Simulation summary

Ta3SeBr6Cl (P3m1) by r2SCAN+rVV10 -> average volume per atom 25.3 Å³/atom
Bi3In3Ca2 (Pmmm) by r2SCAN+rVV10 -> average volume per atom 28.2 Å³/atom
Pt3Sn2S5Se5 (P3m1) by r2SCAN+D3(BJ) -> average volume per atom 21.8 Å³/atom
L12 Ir3Nb by OFR2 -> average volume per atom 14.7 Å³/atom; vs observed: volume 14.75 Å³/atom (diffraction)